Ni$_8$Pt$_3$Ga [Cm, no. 8] / DFT (r2SCAN) / Ga 4p orbital occupancy per atom 2.5 / band center ε_4p − E$_F$ of occupied Ga states -4.82 eV
Ca$_5$Pt$_2$Ga [I4/mcm, no. 140] / DFT (r2SCAN) / total DOS at the Fermi energy calculated with SOC 0.26 per eV per atom
CaHfNi$_4$Si$_4$ [P4/mmm, no. 123] / DFT (r2SCAN) / resistivity × MFP, worst axis 13.0 ×10⁻¹⁶ Ω m²
Cmmm Nb5B6(010) on P4/mbm Hf3Ge2(100) / r2SCAN+rVV10 / ideal work of separation 4.31 J/m^2 / shortest interatomic distance across the interface 2.55 Å / work function difference (Nb$_5$B$_6$ minus Hf$_3$Ge$_2$) 0.65 eV
GaAl2B2P5 [R3m] / DFT (PBEsol) / directionally averaged hole effective mass (harmonic mean) 0.354 mₑ / isotropic shear modulus μ (Hill approximation) 61.88 GPa / E$_{VRH}$ 154.8 GPa / elastic stiffness coefficient c$_{11}$ 184.2 GPa / elastic stiffness coefficient c$_{12}$ 53.74 GPa
Sr2AgCuAs2 [P-6m2], neutral vacant As site (Vac_As) (next to 3 Cu), 24-atom cell, chemical potentials of the pure elements / hybrid DFT (HSE06) (remark: doubtful: it includes the strain energy of another functional's geometry) / ΔE$_f$ 4.03 eV
Ba$_2$Ga$_2$O$_5$ [Imma, no. 74] / MACE-MPA-0 (machine-learned potential) / lowest optical phonon frequency at Γ (imaginary shown as negative) -189.1 cm^-1
Ba2CaCu4O8 [Cmmm] / DFT (r2SCAN) / second-order elastic constant C$_{11}$ 277 GPa / second-order elastic constant C$_{12}$ 84.1 GPa / second-order elastic constant C$_{13}$ 101 GPa / second-order elastic constant C$_{22}$ 120 GPa / second-order elastic constant C$_{23}$ 59.4 GPa / second-order elastic constant C$_{33}$ 174 GPa
NbNi2 [Fd-3m] / DFT (LDA) / calculated bandgap energy 0.00 eV
Cu$_3$Sn [I4/mmm, no. 139] / DFT (r2SCAN) / cell volume per atom 14.0 Å³/atom; vs experiment: Cu3Sn (Cmcm): volume = 14.29 Å³/atom (293 K, diffraction)
SiO$_2$ [Ibam, no. 72] / DFT (r2SCAN) / hole effective mass along [001] 2.6 mₑ / hole effective mass along the b axis 5.2 mₑ / a-axis hole effective mass 16 mₑ
BaB$_2$S$_4$ [R$\bar{3}$c, no. 167] / r2SCAN + spin-orbit coupling / magnitude of the valence-band spin splitting 0.00 meV / valence-band spin-splitting constant 0.00 eV Å / spin splitting Δ$_{CB}$ 0.00 meV / SOC-induced spin-splitting parameter α (conduction band) 0.00 eV Å